HSE06 with spin–orbit coupling run on SiGe (84.375% Ge)/Si on a (001) Si substrate finished: conduction band step from Si0.15625Ge0.84375 to Si = -0.314 eV, valence band step from Si to Si0.15625Ge0.84375 = 0.884 eV, calculated band gap of Si0.15625Ge0.84375 = 0.552 eV, calculated band gap of Si = 1.12 eV
r2SCAN+U run on rhombohedral lanthanum cobalt manganite (remark: without LO-TO splitting) finished: top zone-centre optical mode = 640 1/cm; vs expt.: La2CoMnO6 (P21/c): highest zone-centre phonon 642 cm⁻¹ (polycrystal, 295 K, Raman)
HSE06 run on Ca1 O8 Pa1 V2 in I-4m2 finished: largest magnitude of the magnetisation integrated over one V-centred atomic sphere = 0.68 μ_B
PBEsol run on Ca6 Si5 Sn1 Sr6 in P-6, -1.5% biaxial strain parallel to (0001) finished: average volume per atom = 29 Å³ per atom
r2SCAN+U run on sodium titanium pyrophosphate (NaTiP2O7) in P21/c finished: bulk modulus = 72 GPa
r²SCAN run on Zn3WN4 in Pmn21, (010) surface, ending in Zn2N2 over ZnWN, from the bulk band edges finished: E_vac − E_CBM = 2.7 eV
r2SCAN+rVV10 shifted to the HSE06 gap run on Ba1 In4 Te7 in Pmn21 finished: calculated excess of the optical onset over the energy gap = 0.19 eV, direct absorption edge (α = 10 μm⁻¹) = 2.37 eV, optical absorption coefficient for vertical transitions at a wavelength of 589 nm = 6.2 per μm, limiting efficiency of a 0.5-micrometre-thick solar cell based on the direct absorption spectrum = 24.1 %
MACE-MPA-0 (machine-learned potential) run on Mo4 Ti3 in I4/mmm finished: E_f = -0.1 eV atom⁻¹
r²SCAN run on vanadium digermanide (VGe2) in I4/mmm, shear strain of +5.4% between the [001] and [110] directions (remark: without LO-TO splitting) finished: top zone-centre optical mode = 262 1/cm
PBEsol run on MgHfPtZn in P42/mmc finished: E_f = -0.6 eV atom⁻¹
r²SCAN run on C3 Ga3 Mo4 Y2 in C2/c finished: occupation n_4d per Y atom = 2.1, occupied Y 4d band centre relative to EF = -2.92 eV, occupation n_4d per Mo atom = 5.1, occupied Mo 4d band centre relative to EF = -3.21 eV, occupation n_4s per Ga atom = 1.0, occupied Ga 4s band centre relative to EF = -6.95 eV
r²SCAN run on Sc9 Y1 Zr2 in P4/mmm finished: logarithmic volume derivative of the magnetic moment = 1.00, bulk modulus = 56.5 GPa
r²SCAN run on Cu1 O8 W2 Yb1 in P2/c finished: ε2^inter(0.5 eV) = 0.26, ε2^inter(0.75 eV) = 0.96, ε2^inter(1 eV) = 0.28, ε2^inter(1.25 eV) = 0.18, ε2^inter(1.5 eV) = 0.26, ε2^inter(2 eV) = 0.83
HISS run on Lu1 Pb1 in Cmcm finished: calculated bandgap energy = 0.0 eV
Boltzmann equation in r2SCAN+U+rVV10 run on Ca3 Mo2 O7 in Cc (remark: without scattering by spins) finished: lattice thermal conductivity along the least conductive direction at 300 K (BTE, r2SCAN+U) = 4.40 W/m-K, ratio of maximum to minimum directional lattice thermal conductivity at 300 K from the Boltzmann transport equation with r2SCAN+U = 1.32, directionally averaged κL at 300 K (BTE, r2SCAN+U) = 5.13 W/m-K, r²SCAN+rVV10+U κl,avg at T = 300 K and grain size d = 20 nm = 2.45 W/m-K
rVV10 run on C10H4Br4N2 in Cc, at p = 2 GPa finished: calculated Eg^dir = 2.978 eV
r2SCAN+U run on Lu1 Mo1 O4 in C2/c, T = 300 K finished: Λ_median of heat-carrying phonons = 36 nm, κ-weighted median phonon speed = 2.9 km s⁻¹, median τ of heat-carrying phonons = 10 ps
r²SCAN run on La1 Mn1 Si3 in I4mm finished: average volume per atom = 18 Å³ per atom
HSE06 run on Cr1 F6 Fe1 Rb2 in I4/mmm finished: largest magnitude of the magnetisation integrated over one Fe-centred atomic sphere = 3.41 μ_B, largest magnitude of the magnetisation integrated over one Cr-centred atomic sphere = 3.14 μ_B
r2SCAN with HSE06 band edges run on Cu2 S1 Si1 Te3 Zn1 in Cm, manganese incorporated on the zinc sublattice (Mn_{Zn}) finished: number of unpaired spins in charge state 0 = 5
r²SCAN run on Mg4Ir2Au in I4/mmm finished: ħω_p (intraband, unscreened) = 4.68 eV, minimum unscreened plasma energy over polarizations = 2.22 eV, energy of the lowest-lying plasmon = 12.05 eV, plasmonic FOM (−Re ε/Im ε) at 633 nm = 0.02, αs (opaque sample) = 41 %, VLT (10 nm film) = 29 %
r²SCAN run on ordered NaBa0.75Sr0.25As in P-43m finished: average high-frequency dielectric constant = 5.975, orientationally averaged refractive index in the long-wavelength limit = 2.444, refractive index difference ne − no = 0.000
r2SCAN with spin–orbit coupling run on strontium zinc tantalate (Sr3ZnTa2O9) in P-3m1, conduction electrons finished: Seebeck coefficient (1e+18 cm⁻³ doping, 300 K) = -474 μV K⁻¹, Seebeck coefficient (1e+19 cm⁻³ doping, 300 K) = -280 μV K⁻¹, Seebeck coefficient (1e+20 cm⁻³ doping, 300 K) = -117 μV K⁻¹, Seebeck coefficient (1e+21 cm⁻³ doping, 300 K) = -62 μV K⁻¹
r²SCAN run on U2RhC2 in I4/mmm finished: one-dimensional rms displacement of U atoms at 298 K = 0.065 Å, one-dimensional rms displacement of Rh atoms at 298 K = 0.089 Å, one-dimensional rms displacement of C atoms at 298 K = 0.085 Å